Simulation summary

We ran r2SCAN with HSE06 band edges on substitutional potassium on the barium site (K_Ba) in BaMg5As4 (space group #164) (at the chemical potential limit most favorable to the defect) and found that its E_f(q = 0, EF = E_VBM) is 0.38 eV and its E_f(q = -1, EF = E_VBM) is 0.39 eV.
We ran r2SCAN on calcite-type GaBO3 (space group #167) and found that its cell length a is 4.576 Å and its cell length c is 14.205 Å. Measurements on it find a = 4.566, c = 14.176 Å (100 K, diffraction).
When the (001) surface of Sr2Pt2In (space group #15) (half a layer of In termination above Sr) is calculated with r2SCAN, the average surface energy is 0.89 J/m² and the mean direction-averaged surface stress (tensile positive) is 1.2 N/m.
When Y8PtAu2 (space group #12) is calculated with r2SCAN, the calculated band gap in the presence of spin-orbit coupling is 0.00 eV.
We ran r2SCAN+rVV10 on RbTlSiSe2S (space group #12) and found that its stiffness matrix element C11 is 32.9 GPa, its stiffness matrix element C12 is 4.4 GPa, its stiffness matrix element C13 is 13.5 GPa, its stiffness matrix element C22 is 45.7 GPa, its stiffness matrix element C23 is 5.4 GPa and its stiffness matrix element C33 is 45.6 GPa.
When Sc2Zr4Al3N3 (space group #15) is calculated with r2SCAN, the atomic volume is 16.4 Å³ per atom.
When MnFe7 (space group I4/mmm) is calculated with r2SCAN, the B0 is 158 GPa.
We ran r2SCAN+rVV10 on Pb2MgBr6 (space group #12) and found that its m* of holes at 3° from the a-axis is 0.68 mₑ, its b-axis hole effective mass is 0.83 mₑ and its hole effective mass mh* at 3° from the (001) normal is 2.8 mₑ.